Simulation summary

According to r2SCAN, Mg2HfIr2Cu in P4/mmm, no. 123 has a formation energy per atom of -0.6 eV per atom.

According to HSEsol, LiHfPtAl in F-43m, no. 216 has a theoretical lowest direct bandgap of 2.58 eV, a theoretical Eg (with SOC) of 1.88 eV, a mass density of 11.10 g cm⁻³ and an energy relative to competing phases of -114 meV/atom.

According to r2SCAN, YScMg in Cmcm, no. 63 has a number of 4d electrons per yttrium atom in filled states of 2.5, an occupied Y 4d band centre relative to EF of -1.09 eV, a number of 3d electrons per scandium atom in filled states of 1.8 and an occupied Sc 3d band centre relative to EF of -0.87 eV.

According to LDA, V2IrCu in P4/mmm, no. 123 has a formation energy per atom of -0.1 eV per atom.

At the GFN1-xTB (tight binding) level, CV2 in P-3m1, no. 164 ((11-20) biaxial strain, ε = -2%) shows a mean atomic volume of 11 Å3/atom. When unstrained CV2 (Pbcn) is measured, the volume is 10.99 Å³/atom (diffraction).

According to r2SCAN, Nb2Co2InBi in I-42d, no. 122 has a conduction-band density-of-states effective mass of 3.2 m_0, an effective conduction band density of states (300 K) of 1.4e+20 cm^-3, an energy separation between the two lowest conduction bands of 0.00 eV, a hole effective mass of 0.67 m_0, a hole DOS mass mdh of 1.2 m_0 and an effective density of states for holes at T = 300 K of 3.1e+19 cm^-3.

At the LDA level, strontium astatide (SrAt2) in P-3m1, no. 164 shows a theoretical VBM–CBM gap of 2.6 eV.

At the r2SCAN level, Mg3Au4Ga2 in C2/m, no. 12 shows a number of 5d electrons per gold atom in filled states of 9.7, an occupied Au 5d band centre relative to EF of -5.15 eV, a number of 4s electrons per gallium atom in filled states of 1.5, an occupied Ga 4s band centre relative to EF of -6.68 eV, a number of 4p electrons per gallium atom in filled states of 2.9 and an occupied Ga 4p band centre relative to EF of -3.65 eV.

At the r2SCAN level, Hf2ZrN in Cmmm, no. 65 shows a F_vib(50 K) of 43 meV/atom, a F_vib(100 K) of 40 meV/atom, a F_vib(200 K) of 24 meV/atom, a F_vib(298 K) of -1 meV/atom, a F_vib(600 K) of -120 meV/atom and a F_vib(1000 K) of -335 meV/atom.

According to r2SCAN+U, Mn5Cr(PO4)6 in P1, no. 1 has an energy above the hull (EAH) of 48 meV/atom and a mass density of 3.47 g cm⁻³.

According to r2SCAN, Sr2Pd5Ge4 in Cmce, no. 64 has an abs(CQ) for Ge of 45.7 MHz and a highest Ge NQR frequency of 7.57 MHz.

At the r2SCAN level, a (11-20) slab of Sc2V4O9 in P-3c1, no. 165 shows a surface energy σ of 1.5 J m-2.

According to r2SCAN, a (10-1) slab of lanthanum magnesium titanate (La2MgTiO6) in P21/c, no. 14 (outermost layer O, subsurface O and O) has an outward shift δz of outer O atoms with respect to mid-slab of -0.30 Å.

At the r2SCAN level, NbGa3 in I4/mmm shows an intraband plasma frequency of 2.06 eV, a vF,rms of 4.06 ×10⁵ m/s, a product of resistivity and mean free path of 55.2 ×10⁻¹⁶ Ω m², a minimum unscreened plasma frequency of 2.04 eV, a plasma frequency along the direction where it is highest of 2.11 eV and a product of resistivity and electron mean free path along the most favourable axis of 48.6 ×10⁻¹⁶ Ω m².

According to r2SCAN-L, Pd3Bi in Pmmn, no. 59 has a N(E) within ~0.2 eV of EF of 0.511 states/eV per atom.

At the r2SCAN+rVV10 level, Pnma BaI2(100) on I41/a CaMoO4(001) shows an ideal work of separation of 0.353 J m-2, a shortest interfacial contact distance of 2.89 Å and an interfacial dipole of 0.753 eV.

At the r2SCAN level, Ir3Sn4 in R-3m shows a real part ε1 of the complex permittivity for 633 nm light of -1.3 and a dielectric loss factor ε″ at 633 nm wavelength of 14.

At the HSE06 level, the magnesium–magnesium complex (Mg_B–Mg_B) in c-boron nitride shows a charge-state transition level (0/-) referenced to the VBM of 0.58 eV, a charge-state transition level (0/-) under the CBM of 5.22 eV, a charge-state transition level (-/2-) referenced to the VBM of 1.90 eV and a charge-state transition level (-/2-) under the CBM of 3.89 eV.

According to HSEsol, double perovskite Cs2BiCuCl6 has a theoretical VBM–CBM gap of 2.1 eV.

At the r2SCAN level, Ba2Cu3In in Fmmm, no. 69 shows a net spin moment of 0.0 μ_B/atom.

According to HSE06, Li2CuBi in F-43m (remark: without spin-orbit coupling) has a theoretical VBM–CBM gap of 0.2 eV.

At the r2SCAN+rVV10 level, Cs3TlBi2 in Ibam, no. 72 shows a bulk modulus of 11 GPa.

At the r2SCAN level, Mg3CdS4 in P-43m, no. 215 shows a conduction-band density-of-states effective mass of 0.26 m_0, an effective conduction band density of states (300 K) of 3.3e+18 cm^-3, an energy separation between the two lowest conduction bands of 0.89 eV, a hole effective mass of 1.4 m_0, a hole DOS mass mdh of 5.1 m_0 and an effective density of states for holes at T = 300 K of 2.9e+20 cm^-3.

According to r2SCAN, low-pressure magnesium boronitride ((0001) biaxial strain, ε = +0.75%) has a theoretical VBM–CBM gap of 1.7 eV.

According to HSE06 + SOC, electrons as charge carriers in Cu2SiS3 in Imm2, no. 44 has a thermopower at 600 K for a doping level of 1e+18 cm⁻³ of -598 μV/K, a thermopower at 600 K for a doping level of 1e+19 cm⁻³ of -401 μV/K, a thermopower at 600 K for a doping level of 1e+20 cm⁻³ of -210 μV/K and a thermopower at 600 K for a doping level of 1e+21 cm⁻³ of -75 μV/K.

According to r2SCAN, Pb2CdUO6 in P21/c, no. 14 has a C11 of 120 GPa, a C12 of 47.4 GPa, a C13 of 40.6 GPa, a C22 of 106 GPa, a C23 of 47.8 GPa and a C33 of 88.9 GPa.

According to r2SCAN, post-perovskite calcium iridate has a theoretical Eg (with SOC) of 0.00 eV. In experiments on CaIrO3 (Cmcm), the band gap is 0.34 eV (post-perovskite, resistivity).

At the r2SCAN level, Ba4Zn2AsP3 in Cm (remark: doubtful) shows a hole effective mass (harmonic mean over directions) of 0.529 m_0.

According to r2SCAN+rVV10, K3Ce2ZrSe6 in C2/m, no. 12 has a net spin moment of 0.0 μ_B/atom.

At the r2SCAN+rVV10 level, In4Bi in Cmce, no. 64 shows a number of 5s electrons per indium atom in filled states of 1.3, an occupied In 5s band centre relative to EF of -4.84 eV, a number of 5p electrons per indium atom in filled states of 1.7, an occupied In 5p band centre relative to EF of -3.45 eV, a number of 6s electrons per bismuth atom in filled states of 1.7 and an occupied Bi 6s band centre relative to EF of -10.68 eV.

According to r2SCAN+rVV10, GdOBr in P4/nmm has a conduction-band effective mass parallel to the ab plane of 2.5 m_0.

According to r2SCAN, Y4RhCu2Zn in R-3m, no. 166 has a real part ε1 of the complex permittivity for 633 nm light of -1.3 and a dielectric loss factor ε″ at 633 nm wavelength of 8.6.